Calculated properties

r²SCAN gives MoPt2-type Pt$_2$V a volume per atom of 14 Å³ per atom. Measurements on it find a volume of 14.39 Å³/atom (diffraction).
SCAN predicts that anatase TiO2 (I41/amd) has a volume per atom of 11 Å³ per atom. Experiment gives TiO2 (I41/amd) a volume of 11.36 Å³/atom (diffraction).
r²SCAN predicts that tetragonal Sn$_4$AgRh$_3$La$_2$ (P-4m2, No. 115) has a volume per atom of 22 Å³ per atom.
r²SCAN predicts that orthorhombic KBC$_4$O$_8$ (Cmcm, No. 63) has a volume per atom of 13 Å³ per atom. As measured, it has a volume of 13.28 Å³/atom (295 K, diffraction).
PET-OMat-S (machine-learned potential) predicts that hexagonal CoTiGe (P-62m, No. 189) ((0001)-plane biaxial strain: +1.2%) has a volume per atom of 14 Å³ per atom.
r²SCAN+rVV10 predicts that monoclinic PtSnHf$_2$Se$_8$ (P2/m, No. 10) (+2.4% [100] uniaxial strain) has a volume per atom of 25 Å³ per atom.
r²SCAN gives tetragonal Rh$_2$CaSrSi$_2$ (P4mm, No. 99) a volume per atom of 22 Å³ per atom.
MACE-MPA-0 (machine-learned potential) predicts that β-CuCNS (P6$_3$mc, No. 186) has a volume per atom of 18 Å³ per atom. Experiment gives CuCNS (Pbca) a volume of 16.53 Å³/atom (diffraction).
r²SCAN gives AgPt2Te3 (P-3m1) a volume per atom of 25 Å³ per atom.
r²SCAN predicts that hexagonal Y$_5$Ge$_3$O (P6$_3$/mcm, No. 193) has a volume per atom of 22 Å³ per atom.
SG4 predicts that monoclinic Sb$_3$Se$_2$ (C2/m, No. 12) has a volume per atom of 27 Å³ per atom.
r²SCANh predicts that cubic ZrBaO$_3$ (Pm-3m, No. 221) has a volume per atom of 15 Å³ per atom.
r²SCAN gives cubic In$_2$La$_6$CO (Fm-3m, No. 225) a volume per atom of 28 Å³ per atom.
r²SCAN gives monoclinic Sc$_2$Ag$_3$YS$_6$ (C2/m, No. 12) a volume per atom of 22 Å³ per atom.
r²SCAN predicts that Co2CuSi2 (P4/mbm) has a volume per atom of 11 Å³ per atom.
HSE06 predicts that rhombohedral ZrSeH$_2$ (R3m, No. 160) has a volume per atom of 12 Å³ per atom.
r²SCAN predicts that Ag2Te2S (C2/m) has a volume per atom of 27 Å³ per atom.
r²SCAN predicts that rhombohedral Al$_2$ZnAu$_4$La (R-3m, No. 166) has a volume per atom of 19 Å³ per atom.
r²SCAN predicts that orthorhombic Ta$_5$N$_3$ (Pca2$_1$, No. 29) has a volume per atom of 13 Å³ per atom.
r²SCAN predicts that Al8N7As (Fmm2) has a volume per atom of 12 Å³ per atom.
r²SCAN+rVV10 gives orthorhombic In$_2$Ba$_5$P$_6$ (Pbam, No. 55) a volume per atom of 30 Å³ per atom.
r²SCAN+SOC predicts that monoclinic Pb$_2$Li$_2$Se$_3$ (C2/m, No. 12) has a volume per atom of 26 Å³ per atom.
r²SCAN predicts that tetragonal PdFeSc$_2$ (P4/mmm, No. 123) has a volume per atom of 17 Å³ per atom.
r²SCAN+U gives monoclinic Ni$_2$CoP$_2$O$_8$ (P2$_1$, No. 4) a volume per atom of 11 Å³ per atom.
PBEsol predicts that trigonal Bi$_4$GeTe$_7$ (P-3m1, No. 164) has a volume per atom of 32 Å³ per atom.
PBEsol predicts that monoclinic NiMnZr$_8$ (C2/m, No. 12) (+1.5% [010] uniaxial strain) has a volume per atom of 20 Å³ per atom.
PET-OMat-S (machine-learned potential) gives In4LiI5 (R-3m) a volume per atom of 40 Å³ per atom.
r²SCAN+rVV10 gives triclinic C$_{14}$H$_{16}$N$_4$O$_4$Sn (P-1, No. 2) a volume per atom of 10 Å³ per atom.
PBEsol predicts that orthorhombic Al$_4$NP$_3$ (Amm2, No. 38) (pressure: 4 GPa) has a volume per atom of 17 Å³ per atom.
r²SCAN predicts that Sr2AuAs (R3m) has a volume per atom of 33 Å³ per atom.
SevenNet-l3i5 (machine-learned potential) predicts that monoclinic AuSbO$_2$ (C2/m, No. 12) has a volume per atom of 18 Å³ per atom.
r²SCAN+rVV10 predicts that rhombohedral Nb$_3$NiF$_{18}$ (R-3, No. 148) has a volume per atom of 13 Å³ per atom.